Compound & Symmetry & System & Theory & Remark & Result & expt. \\
\hline
wurtzite BeO & P63mc & Li on Be's site & DD-RSH-CAM & further charges may be stable & free-to-bound emission linewidth at 300 K (electron capture in charge state 0) 1.04 eV & - \\
CdZn3Se4 & P-43m & at 300 K & r2SCAN & - & cubic anharmonicity of the forces at classical thermal amplitudes as a percentage of the harmonic term 21; percent of heat-carrying phonon scattering due to four-phonon processes 15; percentage of lattice thermal conductivity from wave-like tunnelling 2 & - \\
tetragonal MnCo$_{3}$ & I4/mmm & - & r2SCAN & - & unscreened Drude ħω_p 5.13 eV; lowest bare plasma energy over all polarisations 4.76 eV; energy of the lowest-lying plasmon 7.40 eV; −ε′/ε″ (633 nm) 0.32; solar-weighted absorptance of an optically thick sample 36 %; visible light transmission (VLT) through a 10 nm film 22 % & - \\
orthorhombic Ba$_{2}$MgSe$_{3}$ & Pnma & - & r²SCAN+rVV10 shifted to the HSE06 gap & - & optical absorption edge at 1 μm⁻¹ (direct transitions only) 3.21 eV; calculated optical absorption onset relative to E$_{g}$ 0.35 eV; optical absorption edge at 10 μm⁻¹ (direct transitions only) 3.93 eV; direct-transition absorption coefficient α(589 nm) 0.00 per μm; theoretical maximum power conversion efficiency of a 0.5 μm thick solar cell from direct absorption 2.2 % & - \\
Li2EuMg2Ge2 & R-3m & - & r2SCAN & - & average volume per atom 20.6 Å³ per atom & - \\
NiAl(110) on YB6(111) (calcium hexaboride structure) & - & - & r²SCAN+rVV10 & - & ideal work of separation 1.94 J m-2; W$_{ad}$ (capped at 2γ_metal) 1.94 J m-2; θ$_{c}$ 92 °; interfacial spacing d 1.66 Å & - \\
trigonal NbMo$_{3}$S$_{2}$Se$_{6}$ & P3m1 & - & r²SCAN+D3(BJ)+SOC & - & average volume per atom 20.2 Å³ per atom & - \\
CuGaSe$_{2}$(110)/GaAs(110) stack & - & - & r²SCAN+rVV10 & this method missed its lab check & conduction band lineup (CuGaSe$_{2}$ measured from GaAs) -0.26 eV & - \\
orthorhombic YRhO$_{3}$ & Cmcm & - & r²SCAN shifted to the HSE06 gap & - & index of refraction for a-polarized light (589 nm) 2.58; refractive index at 589 nm for light polarized along b 2.45; c-axis refractive index at 589 nm 2.51 & - \\
P-3m1 MgI2(0001) on P3121 Te(10-10) & - & - & r²SCAN+rVV10 with HSE06 band edges & - & valence band lineup (MgI$_{2}$ measured from Te) -2.03 eV; conduction band lineup (MgI$_{2}$ measured from Te) 1.69 eV & - \\
monoclinic Tl$_{3}$BSe$_{3}$ & P2$_{1}$/m & electron transport & r²SCAN with spin–orbit coupling & The undoped crystal's own electrons and holes change the coefficient by 10 μV/K or more up to 10¹⁸ per cm³ at 900 K, and the second set's often at heavier doping and lower temperature too. Those values hang on the gap, and on giving electrons and holes the same relaxation time. r2SCAN usually makes a gap too narrow. HSE06 gives these bands a gap of 1.10 eV & S (300 K, doping 1e+18 cm⁻³) -517 μV/K; S (300 K, doping 1e+19 cm⁻³) -321 μV/K; S (300 K, doping 1e+20 cm⁻³) -138 μV/K; S (300 K, doping 1e+21 cm⁻³) -28 μV/K & - \\
orthorhombic TaVNi & Cmcm & (010) slab & r2SCAN & - & ΔE$_{ads}$ of undissociated CH$_{4}$ at the r²SCAN level -0.18 eV & - \\
monoclinic Ba$_{5}$Sr$_{2}$Ca$_{5}$ & C2/m & - & r2SCAN & - & mean atoms-in-molecules (AIM) charge on Ba 0.40 e; mean atoms-in-molecules (AIM) charge on Sr 0.59 e; mean atoms-in-molecules (AIM) charge on Ca -0.64 e & - \\
monoclinic HgZn$_{2}$Se$_{3}$ & Cc & selenium antisite on the mercury site & r²SCAN+rVV10 with HSE06 band edges & further charges may be stable & (+2/+1) thermodynamic transition level above the valence band edge 0.07 eV; (+2/+1) thermodynamic transition level below the conduction band edge 1.37 eV; (+1/0) thermodynamic transition level above the valence band edge 0.40 eV; donor ionization energy (+1/0) 1.04 eV; (0/−2) thermodynamic transition level above the valence band edge 1.37 eV; (0/−2) thermodynamic transition level below the conduction band edge 0.07 eV & - \\
hexagonal PdNb$_{4}$Se$_{8}$ & P6$_{3}$/mmc & - & r2SCAN & - & electronic density of states at the Fermi level N(E$_{F}$) 0.66 per eV per atom & - \\
orthorhombic Be$_{2}$PoTe & Pna2$_{1}$ & (110) slab & r²SCAN+rVV10 & - & γ$_{surf}$ 0.48 J m-2 & - \\
triclinic C$_{34}$H$_{42}$Cl$_{2}$N$_{2}$ & P$\bar{1}$ & - & r²SCAN+rVV10 & - & C 2p orbital occupancy per atom 2.9; occupied C 2p band center relative to the valence band maximum -4.71 eV; H 1s orbital occupancy per atom 0.7; occupied H 1s band center relative to the valence band maximum -5.22 eV; N 2p orbital occupancy per atom 3.8; occupied N 2p band center relative to the valence band maximum -3.76 eV & - \\
orthorhombic AgBiSCl$_{2}$ & Cmcm & nickel at the bismuth position & r²SCAN with HSE06 band edges & - & acceptor ionization energy (0/−1) 0.26 eV; (0/−1) thermodynamic transition level below the conduction band edge 1.70 eV; (−1/−2) thermodynamic transition level above the valence band edge 1.32 eV; (−1/−2) thermodynamic transition level below the conduction band edge 0.64 eV & - \\
hexagonal YPbH & P$\bar{6}$m2 & - & r2SCAN & - & hyperbolic bandwidth 0.54 eV; mean imaginary dielectric constant ε₂ due to interband transitions at wavelengths of 800 to 2500 nm 3.2 & - \\
MnP4O11 & P21/c & - & r²SCAN+U & - & average volume per atom 13.7 Å³ per atom & volume 13.73 Å³/atom (diffraction) \\
monoclinic BaCaPd & P2$_{1}$/m & - & r2SCAN & - & Re ε$_{r}$ at 633 nm wavelength -3.5; imaginary part of the dielectric constant at a wavelength of 633 nm 9.8 & - \\
trigonal SrLaAg$_{2}$Ga$_{2}$ & P$\bar{3}$m1 & -1.2% [11$\bar{2}$0] uniaxial strain & vdW-DF-C09 & doubtful: it relaxed to a cell whose proportions differ from the given one's by over 8% & D(E) averaged from about 0.2 eV below to about 0.2 eV above E$_{F}$ 0.850 states/eV per atom; strain energy E$_{s}$ 0.815 meV per atom; uniaxial stress (tension positive) -0.820 GPa & - \\
cubic MgSc$_{2}$O$_{4}$ & Fd$\bar{3}$m & positive charge carriers (holes) & r²SCAN with spin–orbit coupling & - & S (900 K, doping 1e+18 cm⁻³) 882 μV/K; S (900 K, doping 1e+19 cm⁻³) 684 μV/K; S (900 K, doping 1e+20 cm⁻³) 486 μV/K; S (900 K, doping 1e+21 cm⁻³) 289 μV/K & - \\
PNF2 & Cmc21 & C on N's site & the study of a defect (r²SCAN+rVV10, along one configuration coordinate) & - & defect emission linewidth (FWHM) at T = 300 K 0.82 eV; Huang-Rhys factor of the defect 12.1 & - \\
monoclinic NbW$_{3}$Mo$_{6}$ & P2$_{1}$/m & - & r2SCAN & - & resistivity × MFP, worst axis 8.74 ×10⁻¹⁶ Ω m² & - \\
beta-Zn$_{2}$P$_{2}$O$_{7}$ & - & positive charge carriers (holes) & r²SCAN with spin–orbit coupling & - & S (600 K, doping 1e+18 cm⁻³) 654 μV/K; S (600 K, doping 1e+19 cm⁻³) 456 μV/K; S (600 K, doping 1e+20 cm⁻³) 261 μV/K; S (600 K, doping 1e+21 cm⁻³) 96 μV/K & - \\
monoclinic Sr$_{2}$Nb$_{2}$O$_{7}$ & C2/m & - & r2SCAN & - & elastic stiffness constant C$_{11}$ 108 GPa; elastic stiffness constant C$_{12}$ 65.0 GPa; elastic stiffness constant C$_{13}$ 71.7 GPa; elastic stiffness constant C$_{22}$ 99.4 GPa; elastic stiffness constant C$_{23}$ 70.3 GPa; elastic stiffness constant C$_{33}$ 103 GPa & - \\
tetragonal Mn$_{2}$Co & I4/mmm & - & r2SCAN & - & largest atomic magnetic moment 3.40 μ_B; saturation magnetisation μ_0M_s 0.00 T; abs(P(E$_{F}$)) 0.00 %; energy advantage of parallel spin alignment over the best alternative arrangement -183 meV per magnetic atom & - \\
TaIrAl & Cmcm & (130) surface & r2SCAN & - & electron work function 4.68 eV & - \\
tetragonal PbTe$_{2}$ & I4/mcm & - & r²SCAN+rVV10 & - & −ε′/ε″ (800 nm) 0.00; reflectance R at λ = 800 nm 44 %; polarization contrast in reflectance at 800 nm 10 points & - \\
orthorhombic LaPtZn$_{2}$Al & Imm2 & - & r2SCAN & metallic, and in good metals electrons carry most of the heat & B/G 3.46; longitudinal wave velocity 3.94 km/s; S-wave velocity V$_{S}$ 1.80 km/s; average elastic wave velocity v$_{m}$ 2.03 km/s; Debye temp. 224 K; amorphous limit of the lattice thermal conductivity 0.58 W/m·K & - \\
rhombohedral AgPd$_{4}$O$_{8}$ & R$\bar{3}$m & - & r2SCAN & - & average volume per atom 14.0 Å³ per atom & - \\